By experiment, one obtains for Y2BaCuO5 (Pnma, orthorhombic Pnma, 298 K) a formation enthalpy of -2656 kJ/mol.
Measurements on V6O11 (P-1, powder, 298.15 K) yield a formation enthalpy of -4099 kJ/mol.